Computed values

Experiment gives bulk GaInP2 (alloy, F-43m) a band gap of 1.9 eV (295 K). With HISS, we obtain for the (010) GaInP$_2$ surface (space group Cm) (thickness t = 10.0 Å) a calculated smallest direct gap of 2.332 eV.

With r2SCAN + SOC, we obtain for valence-band holes in In$_4$GeS$_3$ (space group I4/mmm) (remark: The undoped crystal's own electrons and holes change the coefficient by 10 μV/K or more up to 10²¹ per cm³ at 300 K, up to 10²¹ at 600 K and up to 10²¹ at 900 K, and the second set's often at heavier doping and lower temperature too. Those values, of which some even have their sign reversed, hang on the overlap, and on giving electrons and holes the same relaxation time. r2SCAN can close a real gap. HSE06 gives these bands no gap) a 900 K Seebeck coefficient when doped to 1e+18 carriers per cubic centimeter of -8 uV/K, a 900 K Seebeck coefficient when doped to 1e+19 carriers per cubic centimeter of -8 uV/K, a 900 K Seebeck coefficient when doped to 1e+20 carriers per cubic centimeter of -8 uV/K and a 900 K Seebeck coefficient when doped to 1e+21 carriers per cubic centimeter of -10 uV/K.

Calculations on antisite nitrogen on the sulfur sublattice (N$_{S}$) in Zn$_4$P$_6$N$_{12}$S (space group I$\bar{4}$3m) (μ$_i$ fixed by the host's decomposition phases) with r2SCAN with HSE06 band edges yield an energy of formation for net charge 0 with the electron chemical potential at the VBM of 3.60 eV and an energy of formation for net charge -1 with the electron chemical potential at the VBM of 4.95 eV.

Calculations on Hg$_9$Y$_2$Ge$_4$F$_{24}$ (space group P$\bar{1}$) with r2SCAN+D4 yield a calculated bandgap of 0.00 eV.

With r2SCAN+U+rVV10, we obtain for KFe2Br8 (space group C2/m) an energy above the convex hull of 115 meV atom⁻¹ and a calculated density of 3.27 g cm⁻³.

With r2SCAN+rVV10 shifted to the HSE06 gap, we obtain for PbRaF$_4$ (space group P4/nmm) a refractive index n (λ → ∞) of 1.75, an ε$_{inf}$ of 3.05, a n at 589 nm of 1.77, a zero-frequency electronic birefringence Δn(0) of 0.021, a double refraction for 589 nm light of 0.027 and an Abbe's number of 37.

Calculations on a film of cubic Ar(111) on monoclinic Zn$_2$V$_2$O$_7$(110), lattice match 3 with r2SCAN+rVV10 yield a work of separation of 0.138 J/m2, a shortest film–substrate distance of 3.29 Å and an interfacial dipole energy of -0.117 eV.

When the interface of Ge with Si is measured, the conduction band offset is 0.16 eV (Si's edge is the higher, average over several interfaces, amorphous or crystalline overlayers, photoemission). When the interface of Si with Ge is measured, the valence band offset is 0.81 eV (Ge's edge is the higher, (001) face, pseudomorphic, Ge strained to cubic Si, in situ XPS). Calculations on Ge/Si, strained to Si$_{0.875}$Sn$_{0.125}$ (110) with HSE06 + SOC yield a conduction band offset ΔE$_c$ (positive if lower in the first layer) of -0.413 eV, a valence band offset ΔE$_v$ (positive if lower in the second layer) of 0.747 eV, a calculated bandgap of the first layer of 0.602 eV and a calculated bandgap of the second layer of 0.936 eV.

Calculations on USm$_2$S$_5$ (space group Pnma) with DFT-r2SCAN yield a 5d orbital population per Sm atom (occupied states) of 1.8, a 6d orbital population per U atom (occupied states) of 2.4, a 5f orbital population per U atom (occupied states) of 2.8, a mean energy of the filled uranium 5f states measured from the valence band edge of -1.04 eV, a 3p orbital population per S atom (occupied states) of 4.6 and a mean energy of the filled sulfur 3p states measured from the valence band edge of -3.27 eV.

With DFT-r2SCAN, we obtain for SmPd2Si2 (space group I4/mmm) a formation energy from the elements of -0.99 eV/atom.

Calculations on Al$_3$NiNb$_2$ (space group P6$_3$/mmc) (-1.2% (10$\bar{1}$0) biaxial strain) with MVS yield a D(E) averaged from about 0.4 eV below to about 0.4 eV above E$_F$ of 0.460 states/eV per atom.

Calculations on In$_2$BaSe$_4$ (space group I422) (at a temperature of 600 K) with r2SCAN+rVV10 yield a frequency below which phonons contribute 50% of κ$_L$ in 100 nm grains of 40 1/cm and a frequency below which phonons contribute 90% of κ$_L$ in 100 nm grains of 90 1/cm.

Calculations on BiAgSF$_2$ (space group Cmcm) with r2SCAN shifted to the HSE06 gap yield a refractive index at 589 nm for light polarized along a of 2.37, a refractive index along the b axis at 589 nm of 2.42 and a c-axis refractive index at 589 nm of 2.18.

With DFT-PBEsol, we obtain for the (11$\bar{2}$0) RhMgRbCl$_6$ surface (space group P312) (thickness t = 6.2 Å) a surface energy γ of 0.33 J/m2.

With r2SCAN+rVV10 with HSE06 band edges, we obtain for hexagonal Re(10$\bar{1}$1) on an α-SeO$_2$(100) substrate (remark: this method failed a lab check: a barrier's change between two metals on one substrate) a Schottky barrier Φ$_n$ of 1.98 eV and a Schottky barrier Φ$_p$ of 3.03 eV.

Calculations on BaTi3Bi4 (space group Fmmm) with r2SCAN+rVV10 yield a Ti–Bi nearest-neighbor distance of 2.87 Å and a Ba–Bi nearest-neighbor distance of 3.52 Å.

With r2SCAN with HSE06 band edges, we obtain for an interstitial hydrogen atom (H$_{i}$) in CaSrF$_4$ (space group R$\bar{3}$m) (under the most favorable growth conditions for the defect) a defect formation enthalpy with the Fermi energy at midgap of 1.31 eV.

With r2SCAN+rVV10 shifted to the HSE06 gap, we obtain for ZnHg$_3$Cl$_8$ (space group R$\bar{3}$m) a RI at 589 nm (polarization ⊥ c) of 2.07 and a c-axis refractive index at 589 nm of 2.00.

Calculations on CoIrPt4Al8 (space group C2/m) (-0.8% biaxial strain in the (010) plane) with optPBE-vdW yield a calculated bandgap of 0.00 eV.

Calculations on the (310) BeCo$_2$ surface (space group I4/mcm) with DFT-r2SCAN yield a work function Φ of 4.58 eV.

Calculations on CuLaCaSeS$_2$ (space group Cmcm) with DFT-r2SCAN yield a static ε$_r$ of 14.7.

Calculations on RbNaSn2As2 (space group P3m1) with r2SCAN+rVV10 yield a cell volume per atom of 29.8 Å^3/atom.

With DFT-r2SCAN, we obtain for the 193Ir Mössbauer spectrum of Ba3IrN3 (space group P63/m) a δ(Ir) relative to metallic Ir of 2.17 mm/s.

Calculations on W2Fe (space group I4/mcm) with DFT-r2SCAN yield a reflectance at 450 nm of 54 %, a reflectance at 550 nm of 58 %, a reflectance at 633 nm of 59 % and a reflectance at 650 nm of 59 %.